First-principles data

r2SCAN+rVV10 predicts that Sr2CaLaTe4 in P2/m has a calculated band gap including spin-orbit coupling of 0.00 eV.

HSE06+D3 predicts that NH4CrCl3 in Cc has a calculated lowest direct bandgap of 2.81 eV and a ρ_calc of 2.32 g/cm³.

r2SCAN predicts that SnY₄GeC in Cmcm, no. 63 has a λ_dip (reflectance) of 410 nm and a reflectivity at the dip wavelength of 36 %.

r2SCAN predicts that Au₈Pt₂NbTa in C2/m, no. 12 (fixed TaNbPt₂Pd₈ cell) has an average nearest-neighbor distance of 2.747 Å and an avg. NN distance at the Au site (12 neighbors) of 2.793 Å.

r2SCAN+rVV10 predicts that a RuO₂(100) (P4₂/mnm)/MnBi(10-10) (P6₃/mmc) stack has a shortest interatomic distance across the interface of 1.94 Å.

GFN1-xTB (tight binding) gives rocksalt PbSe an atomic volume of 26.0 Å^3/atom. When PbSe (Fm-3m) is measured, the volume is 28.67 Å³/atom (298 K, diffraction).

r2SCAN predicts that Cu₂LaO₄ in C2/c, no. 15 (at 300 kelvin) has a frequency below which phonons contribute 50% of κL of 61 cm-1 and a frequency below which phonons contribute 90% of κL of 148 cm-1.

r2SCAN gives PtY₆P₂Se₃ in C2/m, no. 12 a mean ε2 over 800–2500 nm (interband only, no Drude term) of 19.

r2SCAN+rVV10 with HSE06 band edges gives F-43m ZnTe(100) on I-42d CuInTe2(001), fit 2 a ΔEv (ZnTe relative to CuInTe₂) of -0.449 eV and a ΔEc (ZnTe relative to CuInTe₂) of 0.754 eV.

r2SCAN gives the (10-1) surface plane of CoZr₂P in P2₁/m, no. 11 (top layer 2 Zr, then CoP) an electron work function of 3.16 eV.

r2SCAN gives Hf2TiCrN4 in Pmm2 (-1.6% biaxial strain in the (100) plane) a density of states within about 0.2 eV of the Fermi energy of 0.356 states/eV per atom, a spin polarization P close to the Fermi level of 7.30 % and a maximum local spin moment of 2.650 μ_B.

r2SCAN+U gives BiNi2SnO6 in R3 a convex hull distance ΔE_hull of 66 meV atom⁻¹, a ρ_calc of 7.67 g/cm³ and an E_form (SOC) of -1.332 eV per atom.

r2SCAN+rVV10 gives HoSmLi₂Te₄ in P2/m, no. 10 (remark: 4f levels left out) a convex hull distance ΔE_hull of 2 meV atom⁻¹, a ρ_calc of 6.08 g/cm³ and an E_form (SOC) of -1.509 eV per atom.

HSE06+SOC gives 3R-MoTe₂ in R3m, no. 160 a σ/τ at zero doping and T = 600 K of 0.00015 ×10¹⁸ per Ω m s and a σ/τ at zero doping and T = 900 K of 0.013 ×10¹⁸ per Ω m s.

HSE06@PBE predicts that an isolated sheet of ZnBr₂ has a calculated smallest direct gap of 4.989 eV.

r2SCAN+rVV10 gives Cs3Te22 in I4/m a shortest Te–Te distance of 2.79 Å and a minimum Cs–Te interatomic distance of 3.86 Å.